Calculated properties

Within r²SCAN+rVV10, RuAl(110) on Y2SiO5(001) (X2 oxyorthosilicate structure) (remark: this method failed its lab check) is found to have a reversible work per unit area to separate the interface into two free surfaces of 1.11 J/m2, a metal–substrate work of adhesion Wa (not exceeding 2σ_metal) of 1.11 J/m2 and a contact angle of 126 degrees.
Within r²SCAN shifted to the HSE06 gap + spin-orbit coupling, antifluorite K2Po is found to have a zero-frequency electronic refractive index of 2.03, an electronic contribution to the dielectric constant of 4.11, a refractive index at 589 nm of 2.32, a direct absorption onset at α = 1 μm⁻¹ of 1.84 eV, a calculated absorption edge offset above Eg of 0.06 eV and a direct absorption onset at α = 10 μm⁻¹ of 2.89 eV.
Within r2SCAN, CsTi3O(PO4)(P2O7)2 (Cm) is found to have a Fröhlich polaron constant α of conduction electrons of 11.5, a Fröhlich coupling constant α for holes of 8.30 and an effective longitudinal optical phonon frequency of 74 meV.
Within optB88-vdW, rhombohedral CuAuSn6 (R-3) is found to have an electronic density of states near the Fermi level (within about 0.2 eV) of 0.453 states/eV per atom.
tetragonal Ti2MnGe2 (P4/mbm) was studied in r2SCAN, where its EFG Vzz (Ti) equals -0.92 ×10²¹ V/m², its ηQ(Ti) equals 0.72, its Ti quadrupolar coupling magnitude equals 5.52 MHz, its highest nuclear quadrupole resonance frequency of titanium equals 1.12 MHz, its EFG Vzz (Mn) equals -0.32 ×10²¹ V/m² and its ηQ(Mn) equals 0.00.
Sc3CoC4 (Immm) was studied in r2SCAN, where its volume equals 11 A^3/atom. Experimentally, it has a volume of 11.11 Å³/atom (293 K, diffraction).
Within GFN1-xTB (tight binding), monoclinic Pb6SSe5 (C2/m) ((100) in-plane biaxial strain of +0.5%) is found to have a min. optical phonon freq. at Γ (imag. as negative) of -73.72 1/cm.
monoclinic BaBi (C2/m) was studied in SG4, where its volume equals 40 A^3/atom.
Within r2SCAN, monoclinic LiAc2PtO6 (P21/c) is found to have a size of the spin moment per platinum atom with spin-orbit interaction included of 0.22 μB and a total spin magnetic moment with spin-orbit coupling of 0.65 μB per formula unit.
cubic TiIrCuGa (F-43m) was studied in r2SCAN, where its calculated Eg^SOC equals 0.00 eV.
orthorhombic Mg3MoN4(010) surface (Pmn21) (top layer Mg2N2, then MgMoN, from the bulk band edges) was studied in HSE06, where its CBM depth below vacuum equals 1.3 eV.
Within r2SCAN, YSc4Ga5 (P4/mmm) is found to have an optical absorption per unit volume of a small spherical particle in water between 400 and 700 nm of 13 μm²/μm³ and an optical absorption per unit volume of a small spherical particle in water between 700 and 1350 nm of 3.5 μm²/μm³.